DFT results

LiEr3Ir2 [P-3m1, #164]; r2SCAN; density 12.52 g/cm³; energy above competing phases 3 meV/atom; states at Fermi level 0.45 per eV per atom
FeCu6Zn12 [R-3, #148]; r2SCAN; field gradient Vzz (Fe) 1.72 ×10²¹ V/m²; field gradient's asymmetry (Fe) 0.34; field gradient Vzz (Cu) 1.81 ×10²¹ V/m²; field gradient's asymmetry (Cu) 0.62; quadrupole coupling size (Cu) 9.65 MHz; highest NQR line (Cu) 5.12 MHz
YBi2PuO8 [C2/m, #12]; r2SCAN; energy above hull 93 meV/atom; cohesive energy 5.10 eV/atom; density 7.49 g/cm³; formation energy with spin-orbit coupling -2.187 eV/atom
Zr3Au2N2 [R-3m, #166]; r2SCAN; volume 15.6 Å³/atom
CaCdF4 [P4/mmm, #123]; HSE06; volume 13.5 Å³/atom
AgMg2F5 [Cmcm, #63], at 300 K; r2SCAN; lattice thermal conductivity within one 100 nm grain (a) 3.7 W/(m K); lattice thermal conductivity within one 100 nm grain (b) 2.0 W/(m K); lattice thermal conductivity within one 100 nm grain (c) 2.6 W/(m K)
MgV2O5 [Cmcm]; r²SCAN+U; electron mass (along a) 2.9 m_e; electron mass (along b) 11 m_e; electron mass (along c) 11 m_e
beta-Cu2V2O7 [C2/c]; r²SCAN+U; Neel temperature 22 K; mean field temperature 35 K; Curie Weiss temperature -29 K; magnon bandwidth 19 meV; fastest magnon speed 9.4 km/s; slowest magnon speed 2.3 km/s; vs experiment: Cu2V2O7 (Fdd2): Néel temperature 35 K (from the magnetisation, on a polycrystal)
CaVF7 [P2_1/m, #11], free holes; HSE06 + spin-orbit coupling (remark: The holes are so heavy that they may hop rather than move in bands, which the calculation assumes); highest power factor over relaxation time (300 K) 9.9 ×10¹⁰ W/(m K² s); highest power factor over relaxation time (600 K) 10 ×10¹⁰ W/(m K² s); highest power factor over relaxation time (900 K) 9.2 ×10¹⁰ W/(m K² s)
Ba2Cu3Au [Fmmm, #69]; r2SCAN; resistivity times mean free path along worst axis 27.2 ×10⁻¹⁶ Ω m²
Pd5AuAl6 [Cmmm, #65]; r2SCAN; states at Fermi level with spin-orbit coupling 0.27 per eV per atom
V2WMoSi8 [P2/m, #10], Ti replacing vanadium (Ti_V) (site 2 of 2), 1 in 4; PBEsol; density of states within about 0.4 eV of the Fermi level 0.323 states/eV per atom
C4H4O2 [P2_1, #4]; r²SCAN+rVV10 shifted to the HSE06 gap; refractive index at 589 nm (at 35° from a) 1.47; refractive index at 589 nm (along b) 1.83; refractive index at 589 nm (at 23° from c) 1.85
PtAg5 [P2/m, #10]; HSE06; theoretical band gap 0.00 eV
Ba3Sr3P3ICl2 [Cm, #8], -2.4% biaxial strain in the (001) plane; PBEsol; lowest optical phonon at the zone centre (negative if imaginary) 58.97 cm⁻¹
Mg2NiIr3Sn4 [P-4m2, #115]; r2SCAN; field gradient Vzz (Mg) 1.63 ×10²¹ V/m²; field gradient's asymmetry (Mg) 0.06; quadrupole coupling size (Mg) 7.86 MHz; highest NQR line (Mg) 2.36 MHz; field gradient Vzz (Ni) 0.71 ×10²¹ V/m²; field gradient's asymmetry (Ni) 0.00